DFT results

compound & symmetry & case & functional & calculated electronic band gap [eV] & lab value \\
\hline
C$_{17}$H$_{14}$BrFO$_{2}$S & #2 & - & HSE06 & 4.25 & - \\
sodium titanium vanadium sulfide (Na$_{2}$TiV$_{2}$S$_{6}$) & #12 & - & r2SCAN & 0.00 & - \\
Cs3AgCo2Br8 & P-3m1 & - & HSE06 & 3.52 & - \\
1T-TiTe$_{2}$ & #164 & +3% shear, axes [1$\bar{1}$00] and [0001] & rVV10 & 0.00 & unstrained TiTe2 (P-3m1): band gap 0 eV (metallic, no gap) \\